According to r2SCAN meta-GGA, SrZrPd2 (#123) (-1% biaxial strain in the (001) plane) (remark: doubtful: the k-mesh, or the interpolation on it, may be too coarse) has a c of 7.484 Å, a D_calc of 7.444 g/cm³ and a relative change in the (001) interplanar spacing of 0.859 %. Experimentally, CuCrO2 (R-3m) has a = 2.967, c = 17.021 Å (mcconnellite, powder, microwave fired, XRD). According to r2SCAN meta-GGA, delafossite CuCrO2 has a c of 17.136 Å. According to HSE06 hybrid DFT, NaAu3ZrTe4 (P-42m) (-3.6% biaxial strain in the (100) plane) has a c of 6.851 Å, a D_calc of 7.562 g/cm³, an average distance from each atom to its closest neighbor of 2.767 Å, a shortest Zr nearest-neighbour distance of 2.803 Å, a first-shell Zr bond distance (max.) of 3.239 Å and a relative change in the (100) interplanar spacing of 3.829 %. When unstrained Zr2CS (P63/mmc) is measured, a = 3.412, c = 12.145 Å (powder XRD) and the density is 6.2 g/cm³. At the r2SCAN meta-GGA level, Zr2CS MAX phase (P63/mmc) (+1.5% biaxial strain in the (10-10) plane) shows a c of 12.38 Å, a D_calc of 5.937 g/cm³, an average distance from each atom to its closest neighbor of 2.418 Å, a shortest Zr nearest-neighbour distance of 2.320 Å, a first-shell Zr bond distance (max.) of 2.347 Å and a relative change in the (10-10) interplanar spacing of -0.883 %. At the r2SCAN meta-GGA level, Ca2Cu2ZnO2S2 (#139) (+1.5% biaxial strain in the (100) plane) shows a c of 17.34 Å, a D_calc of 4.578 g/cm³, an average distance from each atom to its closest neighbor of 2.264 Å, a shortest O nearest-neighbour distance of 1.940 Å, a first-shell O bond distance (max.) of 1.989 Å and a relative change in the (100) interplanar spacing of -0.989 %. At the DFT (PBEsol) level, Co2AuSn (#123) (+1% biaxial strain in the (100) plane) shows a c of 3.556 Å, a D_calc of 12.69 g/cm³, an average distance from each atom to its closest neighbor of 2.660 Å, a shortest Au nearest-neighbour distance of 2.660 Å, a first-shell Au bond distance (max.) of 2.825 Å and a relative change in the (100) interplanar spacing of -0.910 %. At the r2SCAN meta-GGA level, CaAuAgGe2 (F222) shows a c of 10.68 Å, a D_calc of 8.014 g/cm³, an average distance from each atom to its closest neighbor of 2.676 Å and an average distance from Ge to its 5 nearest neighbors of 2.583 Å.